DFT results

With LAK, we obtain for IrPtAl2 in P4/mmm a heat of formation of -1.00 eV per atom.
With r²SCAN+rVV10 with HSE06 band edges, we obtain for a Mg-on-Sr antisite (Mg_Sr) in trigonal SrMg2Sb2 in #164 (optimal growth conditions for forming the defect) a formation energy (EF = Eg/2) of 0.41 eV.
Experimentally, unstrained V3Ge (Pm-3n) has a volume of 13.69 Å³/atom (diffraction). Calculations on A15 V3Ge in #223 ([110] axis strained uniaxially by -1.5%) with PBEsol yield a cell volume per atom of 13.0 Å³ per atom.
Calculations on orthorhombic Zr3CN2 in #71 with r2SCAN yield a heat of formation of -1.68 eV per atom.
Calculations on holes in triclinic Ag9GaS6 in #1 with r²SCAN + spin-orbit coupling (remark: The undoped crystal's own electrons and holes change the coefficient by 10 μV/K or more up to 10¹⁹ per cm³ at 600 K and up to 10²⁰ at 900 K, and the second set's often at heavier doping and lower temperature too. Those values, of which some even have their sign reversed, hang on the gap, and on giving electrons and holes the same relaxation time. r2SCAN usually makes a gap too narrow. HSE06 gives these bands a gap of 0.89 eV) yield a peak thermoelectric power factor per relaxation time at room temperature of 7.8 ×10¹⁰ W/(m K² s), a peak thermoelectric power factor per relaxation time at 600 K of 19 ×10¹⁰ W/(m K² s) and a peak thermoelectric power factor per relaxation time at 900 K of 26 ×10¹⁰ W/(m K² s).
With r2SCAN, we obtain for orthorhombic Dy2O2(CO3) in #63 a ρ_calc of 7.19 g/cm^3 and an energy above the lowest-energy combination of other phases of -31 meV per atom.
Calculations on orthorhombic RbNb4Br11 in #51 with r²SCAN+rVV10 yield a shortest Nb–Br distance of 2.55 Å and a shortest Rb–Br distance of 3.59 Å.
Calculations on tetragonal Zr2Co2Sn in #127 with MACE-MPA-0 (machine-learned potential) yield a cell volume per atom of 16.9 Å³ per atom.
With HSE06, we obtain for amorphous Te61As39 (remark: a learned potential made the glass) a theoretical Eg (without band tails) of 1.262 eV.
With HSE06, we obtain for a K interstitial defect (K_i) in 2H-MoS2 in #194 a (0/+) level relative to the valence band maximum of 1.36 eV and a (0/+) level's depth below the conduction band minimum of 0.09 eV.
Calculations on BaAu2SiS4 in I222 with r2SCAN yield a ρ_calc of 5.76 g/cm^3, an energy above the lowest-energy combination of other phases of 26 meV per atom and a cohesive energy of 4.17 eV per atom.
Calculations on the (111) surface of PtCu3 in Pm-3m (10.6 Å film) with AM05 yield a work function of 5.00 eV.
Calculations on monoclinic K3AlSe3 in #14 with HSE06 yield a theoretical smallest direct band-gap energy Eg,dir of 3.58 eV and a theoretical E_gap with SO coupling of 3.39 eV.
With r2SCAN, we obtain for orthorhombic Cu2SiTe2Se in #36 a static dielectric constant ε0 of 14.4.
Calculations on tetragonal MgZrBi2 in #123 with r²SCAN+rVV10 yield a compression modulus of 69 GPa.
Calculations on electrons in cubic Y3GaC in #221 with HSE06 + spin-orbit coupling yield a S (300 K, doping 1e+18 cm⁻³) of -33 μV/K, a S (300 K, doping 1e+19 cm⁻³) of -36 μV/K, a S (300 K, doping 1e+20 cm⁻³) of -44 μV/K and a S (300 K, doping 1e+21 cm⁻³) of -31 μV/K.
With r2SCAN, we obtain for tetragonal Sc2CoAu in #123 an interband contribution to ε2 at 0.5 eV of 13, an interband contribution to ε2 at 0.75 eV of 20, an interband contribution to ε2 at 1 eV of 36, an interband contribution to ε2 at 1.25 eV of 15, an interband contribution to ε2 at 1.5 eV of 14 and an interband contribution to ε2 at 2 eV of 12.
Calculations on P21212 Pd7Se4(010) on R3m GeTe(11-20) with r²SCAN+rVV10 with HSE06 band edges (remark: this method failed a lab check: a barrier's change between two metals on one substrate) yield an electron Schottky barrier of 0.852 eV.
Calculations on a Si monovacancy (V_Si) in tetragonal MgBeSi2P4 in #82 (Wyck. 2d, x/a = 0, y/b = 0.5, z/c = 0.75) with r²SCAN with HSE06 band edges yield an emission FWHM at room temperature for electron capture in charge state +1 of 0.35 eV.
With PBEsol, we obtain for monoclinic Pt2P3N in #4 ([010] axis strained uniaxially by -1.5%) a lowest optical phonon frequency at Γ (imaginary shown as negative) of 115.8 1/cm.
Calculations on tetragonal ThMgSn in #139 with r2SCAN yield an average QTAIM atomic volume of Th of 28.9 Å3, an average QTAIM atomic volume of Mg of 10.4 Å3 and an average QTAIM atomic volume of Sn of 42.3 Å3.
With r2SCAN, we obtain for La2Cd3Sn3 in Pmmm a principal EFG component Vzz at the La site of 2.50 ×10²¹ V/m², an EFG asymmetry (La) of 0.34, a La quadrupolar coupling constant CQ (absolute value) of 12.5 MHz and a max. NQR freq. (La) of 2.64 MHz.
With r²SCAN+rVV10, we obtain for monoclinic Tm2C2Te in #15 (remark: 4f moments left out) a magnetic moment per atom of 0.00 μB per atom.
With r2SCAN, we obtain for orthorhombic Zn3(OH)2F4 in #58 a 3d-projected electron count per Zn site in the occupied bands of 10, a Zn 3d-band center vs. VBM (occupied states) of -3.53 eV, a 2p-projected electron count per O site in the occupied bands of 5.2, an O 2p-band center vs. VBM (occupied states) of -3.13 eV, a 1s-projected electron count per H site in the occupied bands of 0.3 and a H 1s-band center vs. VBM (occupied states) of -5.92 eV.
Calculations on monoclinic K2TbScTe4 in #10 with r²SCAN+rVV10 yield an effective mass of holes in the a direction of 0.33 m_0, a mh* along b of 0.34 m_0 and an effective hole mass along the ab-plane normal of 2.4 m_0.
Calculations on monoclinic Ag2HgSnTe2Se2 in #5 with the study of doping limits (r²SCAN+rVV10, against HSE06's band edges) yield a p-type pinning energy relative to the VBM of 0.20 eV and an n-type doping limit below the CBM of -0.029 eV.
With r2SCAN, we obtain for monoclinic Pd2AgGa8 in #12 a width of the hyperbolic region of 0.00 eV and a mean imaginary part of the interband dielectric function from 800 to 2500 nm of 69.
Calculations on cubic Cs2CdZnF6 in #225 with GW (G0W0 from PBE) yield a theoretical band gap of 6.27 eV.
With r2SCAN, we obtain for monoclinic Cu3Au4Al2 in #12 a 3d-projected electron count per Cu site in the occupied bands of 9.8, an occupied Cu 3d band center relative to the Fermi level of -2.94 eV, a 5d-projected electron count per Au site in the occupied bands of 9.7, an occupied Au 5d band center relative to the Fermi level of -5.50 eV, a 3p-projected electron count per Al site in the occupied bands of 2.7 and an occupied Al 3p band center relative to the Fermi level of -4.43 eV.
Calculations on electrons in orthorhombic ZrNiGe in #62 with HSE06 + spin-orbit coupling yield a S (300 K, doping 1e+18 cm⁻³) of -17 μV/K, a S (300 K, doping 1e+19 cm⁻³) of -17 μV/K, a S (300 K, doping 1e+20 cm⁻³) of -15 μV/K and a S (300 K, doping 1e+21 cm⁻³) of -48 μV/K.
With r2SCAN, we obtain for monoclinic K3Hg2SbO6 in #12 an effective electron mass at 12° to the [10−1] direction of 0.35 m_0, a b-axis electron effective mass of 0.61 m_0 and an effective electron mass at 9° to the [101] direction of 0.73 m_0.
Calculations on tetragonal La5BiS4 in #139 with r²SCAN+rVV10 yield a L* of 54, a CIELAB red-green coordinate a* of -5, a CIE b* of -1 and a CIELAB chroma C* of 5.